[r2SCAN] La₃Ga₅SiO₁₄ in P3: hole effective mass in the ab plane = 20 m₀, hole eff. mass (c direction) = 2.7 m₀
[r2SCAN] Mg₃ZnS₃Te in R3m: enthalpy of formation = -1.30 eV atom⁻¹
[r2SCAN+U] Li₂TiV₂O₆ in P1̄: hole mass 12° off the a-axis = 2.9 m₀, mh* at 7° from [111] = 9.3 m₀, mh* at 8° from [11̄1] = 50 m₀
[r2SCAN+U+rVV10] Rb₂LiMnCl₅ in Cmc2₁: hull distance = 57 meV per atom, density = 2.84 g/cm^3
[r2SCAN+U+rVV10] PbFeBrCl4 in P-1: hull distance = 73 meV per atom, density = 3.86 g/cm^3, formation enthalpy with spin-orbit coupling = -1.020 eV atom⁻¹
[r2SCAN] UCo₅ in R3̄m: number of electrons in occupied 6d states per U atom = 3.5, occupied U 6d band centre relative to EF = -3.36 eV, number of electrons in occupied 5f states per U atom = 2.9, occupied U 5f band centre relative to EF = -1.22 eV, number of electrons in occupied 3d states per Co atom = 7.7, occupied Co 3d band centre relative to EF = -2.63 eV
[HISS] LaScGa₂ in P4/mmm, +1% strain along [001], no Poisson relaxation: density of states N(E) averaged over approximately EF ± 0.2 eV = 0.435 states/eV per atom, mean Fermi speed = 5.333 10⁵ m/s
[HSE06] Tl₂PbNb₂O₇ in C2/m: calculated E_gap = 2.49 eV
[r2SCAN] Y₅InSn₂ in I4/mcm: enthalpy of formation = -0.70 eV atom⁻¹
[r2SCAN] TaNi6Cu5 in P2/m: total DOS at the Fermi energy calculated with SOC = 0.43 per eV per atom, cohesive energy with SOC = 4.57 eV atom⁻¹
[LAK] AlB2-type CrB₂ in P6/mmm: elastic constant C33 = 408 GPa, elastic constant C44 = 176 GPa, elastic constant C66 = 268 GPa; vs experiment: C33 343.3 GPa (single crystal, 300 K, rectangular parallelepiped resonance), C44 143.1 GPa (single crystal, 300 K, rectangular parallelepiped resonance), C66 233.2 GPa (single crystal, 300 K, rectangular parallelepiped resonance)
[r2SCAN] AuGeTeO6 in C2/c: maximum integrated spin magnetization within an atomic sphere = 0.49 μB, energy difference E_non-AM − EAM between the most stable non-altermagnetic and altermagnetic orders = -3.3 meV per magnetic atom
[optB86b-vdW] Ba₂PdGa in R3m: total magnetic moment per atom = 0.00 μB per atom
[r2SCAN+rVV10] La2BiS5 in Pbam: density = 5.76 g/cm^3, cohesive energy = 5.01 eV atom⁻¹, density of states at the Fermi energy = 0.403 per eV per atom
[r2SCAN] Ca₄AgIn in P2₁/m: ε2^inter(0.5 eV) = 84, ε2^inter(0.75 eV) = 44, ε2^inter(1 eV) = 29, ε2^inter(1.25 eV) = 21, ε2^inter(1.5 eV) = 18, ε2^inter(2 eV) = 9.9
[r2SCAN] ScMo₂O₇F in P2/c: number of electrons in occupied 3d states per Sc atom = 1.0, occupied Sc 3d band centre relative to the VBM = -3.35 eV, number of electrons in occupied 4d states per Mo atom = 3.3, occupied Mo 4d band centre relative to the VBM = -4.07 eV, number of electrons in occupied 2p states per O atom = 4.7, occupied O 2p band centre relative to the VBM = -2.37 eV
[r2SCAN with HSE06 band edges] La₂MgNiO₆ in R3̄, La-site Zr (Zr_La) (remark: further charges may be stable): ZPL (h⁺ capture at q = 0) = 2.03 eV, relaxation energy E_rel (hole capture, initial charge 0) = 0.62 eV, mean phonon energy ħω for hole capture at q = 0 = 57 meV, lower bound to the Huang-Rhys S factor for hole capture at a centre in charge state 0 = 11.0, ΔEb (classical, nonradiative hole capture, q = 0) = 0.79 eV, emission maximum assuming radiative hole capture by a center of charge 0 = 1.41 eV
[r2SCAN] Co₃Pt₅ in Cmmm, ferromagnetic configuration: largest on-site spin moment = 2.230 μB
[PBEsol] Mg7Au2In in I4/mmm, neutral Mg-on-Au antisite, 50-atom cell, from the pure elements: formation energy = 2.36 eV
[r2SCAN+rVV10] Ba₆Se₅ in C2/m: N(EF) = 0.40 per eV per atom
[r2SCAN] Cs2U2W2O13 in P-1: modulus of rigidity = 17.2 GPa, E = 44.3 GPa, Poisson's coefficient ν = 0.29, density = 6.03 g/cm^3, modulus of hydrostatic compression = 25.4 GPa, elastic anisotropy (universal index) = 5.2
[r2SCAN] K2CaNpF8 in I-4m2: electron effective mass mn* (density of states) = 29 m₀, 300 K effective density of conduction-band states NC = 4e+21 per cm³, energy of the next same-spin conduction band above the lowest conduction band = 0.00 eV, ΔE from CBM to opposite-spin CBM = 1.00 eV, hole density-of-states effective mass = 34 m₀, effective density of states in the valence band at 300 K = 4.9e+21 per cm³
[r2SCAN+rVV10] C₈H₄Br₆ in C2/c: number of electrons in occupied 2p states per C atom = 3.0, number of electrons in occupied 1s states per H atom = 0.7, occupied H 1s band centre relative to the VBM = -5.40 eV, number of electrons in occupied 4p states per Br atom = 5.0, occupied Br 4p band centre relative to the VBM = -1.77 eV
[r2SCAN] ullmannite-type PdSbS in P213: unscreened Drude plasma energy = 2.42 eV, lowest plasmon frequency = 18.68 eV, opaque-surface solar absorptance α_sol = 51 %, daylight transmittance of a 10 nm film = 36 %, average imaginary part of the interband relative permittivity (800–2500 nm) = 31
[r2SCAN] Lu2Cu3O7 in Pnnm: enthalpy of formation = -1.97 eV atom⁻¹
[r2SCAN] La₂ZnGa₄Al₃ in P4̄m2: zz component of the La electric-field-gradient tensor in its principal axis system = 4.13 ×10²¹ V/m², EFG asymmetry parameter η at the La site = 0.23, modulus of the lanthanum nuclear quadrupole coupling e²Qq/h = 20.6 MHz, max. NQR freq. (La) = 4.38 MHz, zz component of the Zn electric-field-gradient tensor in its principal axis system = -3.11 ×10²¹ V/m², EFG asymmetry parameter η at the Zn site = 0.00
[r2SCAN+U] Li₂NiCo(PO₄)₂ in P2₁/m: total magnetic moment per atom = 0.00 μB per atom
[r2SCAN+rVV10] Ag₂SnSbTe₄ in P2/m: elastic modulus c44 = 34.0 GPa, elastic modulus c55 = 31.6 GPa, elastic modulus c66 = 23.0 GPa, elastic modulus c15 = -11.3 GPa, elastic modulus c25 = 10.9 GPa, elastic modulus c35 = -3.2 GPa
[r2SCAN+rVV10] Fm-3m Ag(111) on F-43m AlSb(110) (remark: this method failed a lab check: work of separation): work of interfacial separation = 1.20 J/m²
[r2SCAN+rVV10] BiSbCl₆ in P1: mean Bader charge on bismuth atoms = 1.75 e, mean Bader charge on antimony atoms = 1.70 e, mean Bader charge on chlorine atoms = -0.57 e
[r2SCAN] Ba₃Sc₂O₇ in I4/mmm: bulk modulus K = 107 GPa
[r2SCAN] Sr₂CuZnO₂Se₂ in P3m1, (0001) surface plane, O termination above Sr and Se: work function = 5.38 eV